Computed values

ZrHfCSi [P4/mmm]
functional: MACE-MPA-0 (machine-learned potential)
lowest optical phonon at the zone centre (negative if imaginary): -63.59 cm⁻¹

Ca4Ge3Si2O14 [P321]
functional: r2SCAN
net moment: 0.00 μB/atom

SrHgSn [P63mc]
functional: PBEsol, from the elastic constants
longitudinal sound speed of a polycrystal: 3.19 km/s
shear sound speed of a polycrystal: 1.87 km/s
Debye temperature from the elastic constants: 203 K

TaSbO4F2 [Imma]
functional: r2SCAN
volume: 18.0 Å³/atom

tetragonal BaO2
functional: r²SCAN+rVV10
change of the mean refractive index with pressure: 4.55 10⁻³ per GPa
largest stress-optic coefficient: 11.15 per TPa
largest acousto-optic figure of merit for longitudinal sound: 12.04 10⁻¹⁵ s³/kg
largest Brillouin figure n⁷p²/ρv: 166 10⁻⁹ m² s/kg

Na2BeB2O5 [C2/c]
functional: r²SCAN+rVV10
density: 2.59 g/cm³
energy above competing phases: -11 meV/atom
cohesive energy: 5.89 eV/atom

Pt2PdNiO6 [Pbam]
functional: r²SCAN+U
largest atomic moment: 1.73 μB
magnetisation: 0.00 T
lead of parallel spins over the best other order: -3.5 meV per magnetic atom

TlK3F4 [Pm-3m]
functional: r2SCAN
volume: 19.6 Å³/atom

chalcopyrite GaCuTe2
functional: PBEsol+D3(BJ)
mean electron mass: 0.05 m_e

Zn2Mg2KP3 [R-3m]
functional: a learned potential, harmonic, on a structure that the potential relaxed and DFT didn't
lowest optical phonon at Γ (negative if imaginary) by a learned potential: 67 cm⁻¹
highest phonon at Γ without the LO shift by a learned potential: 368 cm⁻¹
lowest phonon among the waves that double the cell (negative if imaginary) by a learned potential: 34 cm⁻¹
most imaginary phonon (negative, or 0 if there is none) by a learned potential: 0 cm⁻¹
top of the phonon spectrum by a learned potential: 405 cm⁻¹
mean phonon frequency by a learned potential: 198 cm⁻¹

IrLaSi3 [I4mm], (001) biaxial strain, ε = -2%
functional: PBEsol
lattice constant a: 4.170 Å
lattice constant c: 9.966 Å
density: 7.961 g/cm³
mean distance to the nearest neighbour: 2.506 Å
shortest distance from Si to its first shell of neighbours: 2.363 Å
longest distance from Si to its first shell of neighbours: 2.566 Å
expt.: unstrained IrLaSi3 (I4mm): a = 4.278, c = 9.83 Å (diffraction)

Nb2LaCsO7 [P4/mmm]
functional: r2SCAN
density: 5.47 g/cm³
energy above competing phases: 10 meV/atom
cohesive energy: 6.50 eV/atom

AlN
functional: BLYP
mean electron mass: 0.31 m_e

BaCeO3 [Pnma], (001) surface, 6.2 Å film
functional: r2SCAN
surface energy: 0.92 J/m2

ordered NaZnAs0.5P0.5 [Pmmn]
functional: r2SCAN
volume: 20.8 Å³/atom

ordered Hf0.5Zr0.5OF2 [C2]
functional: r2SCAN
volume: 12.9 Å³/atom